In experiments on Sn (I41/amd), the band gap is 0 eV (a metal, no gap). Calculations on β-Sn in I41/amd with MS1 yield a calculated bandgap of 0.00 eV.
Calculations on K₂Ca₂BiP in P4mm with HSE06 yield a calculated bandgap of 1.66 eV.
Calculations on C₁₉H₁₃BrO₃S in P1̄ with r2SCAN+rVV10 yield a calculated bandgap of 2.87 eV.
Experimentally, B (β, R-3m) has a band gap of 1.5 eV (300 K). Calculations on α-B in R3̄m with optB88-vdW yield a calculated bandgap of 1.68 eV.
Calculations on CuMnFeO₄ in P4₁22 with HSE06 yield a calculated bandgap of 0.72 eV.
Calculations on C22H16N2O12 in P-1 with HSE06 yield a calculated bandgap of 4.25 eV.
Calculations on HfAg₃ in Pm3̄m (at the lattice parameters of VAg₃) with r2SCAN yield a calculated bandgap of 0.00 eV.
Calculations on CaNi₄In₂ in I4/mcm with r2SCAN yield a calculated bandgap of 0.00 eV.